Simulation summary

1. RhRu$_3$Si$_4$ [Im$\bar{3}$m]: r2SCAN atomic volume 12.5 Å³/atom
2. Ga2Sn [I4/mmm]: r2SCAN calculated band gap including spin-orbit coupling 0.00 eV
3. scheelite-type yttrium orthovanadate, native vanadium interstitial, in the growth regime where the defect forms most readily: r2SCAN with HSE06 band edges formation energy at the VBM for charge state +5 -8.52 eV, formation energy at the VBM for charge state +4 -7.74 eV, formation energy at the VBM for charge state +3 -6.47 eV, formation energy at the VBM for charge state +2 -4.29 eV, formation energy at the VBM for charge state +1 -1.61 eV, formation energy at the VBM for charge state 0 1.48 eV
4. delafossite silver indium oxide [R$\bar{3}$m]: r2SCAN average on-site harmonic force constant for silver 126 N/m, average on-site harmonic force constant for indium 267 N/m, average on-site harmonic force constant for oxygen 190 N/m
5. monoclinic barium bismuthate [C2/m]: r2SCAN shifted to the HSE06 gap calculated E$_{onset}$ − E$_g$ 1.09 eV, direct absorption edge (α = 10 μm⁻¹) 1.79 eV, coefficient of direct absorption for 589 nm light 56 per μm, theoretical maximum power conversion efficiency of a 0.5 μm thick solar cell from direct absorption 7.1 %
6. SrMg4Al [Pmma]: r2SCAN ε$_2$^inter(0.5 eV) 31, ε$_2$^inter(0.75 eV) 34, ε$_2$^inter(1 eV) 41, ε$_2$^inter(1.25 eV) 52, ε$_2$^inter(1.5 eV) 52, ε$_2$^inter(2 eV) 26
7. Ba$_2$Sb$_2$Sr [P2$_1$/c]: r2SCAN+rVV10 second-order elastic constant C$_{44}$ 9.8 GPa, second-order elastic constant C$_{55}$ 7.1 GPa, second-order elastic constant C$_{66}$ 4.7 GPa, second-order elastic constant C$_{15}$ 0.5 GPa, second-order elastic constant C$_{25}$ -1.4 GPa, second-order elastic constant C$_{35}$ 0.3 GPa
8. Cd$_3$Se$_7$Zn$_4$ [R3m]: HSE06 (remark: without LO-TO splitting) top zone-centre optical mode 240 cm-1
9. Ba2PtGa5 [Cmcm]: r2SCAN N_5d(E$_F$) of Ba in states/(eV·Ba atom) 0.24, N_5d(E$_F$) of Pt in states/(eV·Pt atom) 0.13, N_4s(E$_F$) of Ga in states/(eV·Ga atom) 0.033, N_4p(E$_F$) of Ga in states/(eV·Ga atom) 0.26
10. N$_3$ZnZr$_4$ [P6$_3$/mmc]: r2SCAN L* 82, CIELAB a* -5, b* value 2, C* (CIELAB color) 6
11. cotunnite-type lead bromide [Pnma], cell and ions relaxed in r2SCAN+rVV10: G0W0 and the Bethe-Salpeter equation, for the lowest exciton, which may be dark or indirect (remark: estimated for the indirect exciton, with the direct one at 4.52 eV) calculated optical band gap energy 4.38 eV; vs lab value: band gap = 4.1 eV (8 K, two-photon excitation spectroscopy)
12. CHfNZr [P3m1], neutral zirconium vacancy (V$_\text{Zr}$) (next to 3 C and 3 N), pure-element reservoirs, 32-atom supercell: OFR2 (remark: doubtful: it includes the strain energy of another functional's geometry) E$_f$ 6.75 eV
13. GaMgSr [C2/m]: r2SCAN DOS(E$_F$) 0.58 per eV per atom
14. SrF$_2$ (110) [Fm$\bar{3}$m]/ZnAl$_2$O$_4$ (110) [Fd$\bar{3}$m]: r2SCAN+rVV10 with HSE06 band edges valence band discontinuity ΔE$_v$ (positive if higher in the film) -1.91 eV, conduction band discontinuity ΔE$_c$ (positive if higher in the film) 1.12 eV
15. SrPt4Ga6 [P-6m2]: r2SCAN L* 85, CIELAB a* 0.00, b* value 11, C* (CIELAB color) 11
16. BaMnSe$_3$ [C2/c]: r2SCAN+rVV10 (remark: has imaginary modes) most imaginary phonon frequency -15 cm-1
17. NbNi$_2$V [P4/mmm]: r2SCAN reflectance (λ = 450 nm) 53 %, reflectance (λ = 550 nm) 57 %, reflectance (λ = 633 nm) 61 %, reflectance (λ = 650 nm) 63 %
18. Ti2AuC [R3m]: PBEsol direction-averaged ρλ 11.48 10⁻¹⁶ Ω m², ab-plane ρ × λ 9.984 10⁻¹⁶ Ω m², c-axis resistivity–mean free path product 16.38 10⁻¹⁶ Ω m², Hill-averaged Poisson ratio 0.372, polycrystalline P-wave velocity 5.034 km/s, aggregate shear-wave velocity V$_S$ 2.275 km/s
19. NbSbSc$_2$ [P4/mmm]: PET-OMat-S (machine-learned potential) atomic volume 21.3 Å³/atom
20. AgCa$_5$Zn$_2$ [I4/mcm]: r2SCAN reflectance (λ = 450 nm) 77 %, reflectance (λ = 550 nm) 74 %, reflectance (λ = 633 nm) 74 %, reflectance (λ = 650 nm) 74 %
21. CaSn2P2 [P63/mmc]: r2SCAN+rVV10 n(Sn 5s) per atom summed over filled states 1.7, band center ε_5s − E$_{VBM}$ of occupied Sn states -6.39 eV, n(Sn 5p) per atom summed over filled states 2.0, n(P 3p) per atom summed over filled states 4.1, band center ε_3p − E$_{VBM}$ of occupied P states -3.29 eV
22. BaWO$_4$ (001) [I4$_1$/a]/GaAs (100) [F$\bar{4}$3m]: r2SCAN+rVV10 with HSE06 band edges valence band discontinuity ΔE$_v$ (positive if higher in the film) -4.56 eV, conduction band discontinuity ΔE$_c$ (positive if higher in the film) 0.351 eV
23. CdNaP [F$\bar{4}$3m]: PBEsol formation energy per atom -0.29 eV/atom
24. CeO$_6$Ti$_2$(11$\bar{2}$0) slab [P$\bar{3}$1m], 7.6 Å thick layer: r2SCAN VBM depth below vacuum 7.09 eV
25. Ca4Pd2AgAu [R-3m]: r2SCAN atomic volume 22.9 Å³/atom
26. strontium orthoborate [R$\bar{3}$c]: r2SCAN Raman shift of the strongest line 907 cm-1, percentage share of the strongest Raman line in the spectrum's area 24, Raman scattering efficiency of the most intense mode 16 ×10⁻⁹ per cm per sr, total Raman scattering efficiency S 67 ×10⁻⁹ per cm per sr, average high-frequency dielectric constant ε$_∞$ 2.94
27. Na2S5 [Pnma]: r2SCAN + spin-orbit coupling SOC-induced valence-band spin splitting 0.00 meV, linear-in-k valence-band spin-splitting parameter 0.00 eV Å, spin splitting of the conduction band 0.00 meV, spin-splitting coefficient α for conduction electrons 0.00 eV Å
28. CsCl-type strontium oxide: r2SCAN mean atoms-in-molecules (AIM) basin volume for Sr 15.2 Å3, mean atoms-in-molecules (AIM) basin volume for O 14.7 Å3
29. AsCsLi$_2$ [R$\bar{3}$m]: rMGGAC conduction-band effective mass 0.34 m_0
30. C$_8$H$_7$NS [P2$_1$]: HSE06 calculated energy gap 4.49 eV
31. Li2CuO2 [Immm], (103) surface, ending in Li over O, from the bulk band edges: HSE06 VBM depth below vacuum 5.31 eV
32. Zn2SiO4 [I-42m], electrons: r2SCAN + spin-orbit coupling S (900 K, doping 1e+18 cm⁻³) -510 uV/K, S (900 K, doping 1e+19 cm⁻³) -314 uV/K, S (900 K, doping 1e+20 cm⁻³) -137 uV/K